Task: estimate the SevenNet-0 (machine-learned potential) result for Pt (Fm-3m) (at 10 GPa).
Answer: average volume per atom 15.2 A^3/atom
Measurements on Pt (Fm-3m) at ambient pressure find a volume of 15.08 Å³/atom (diffraction).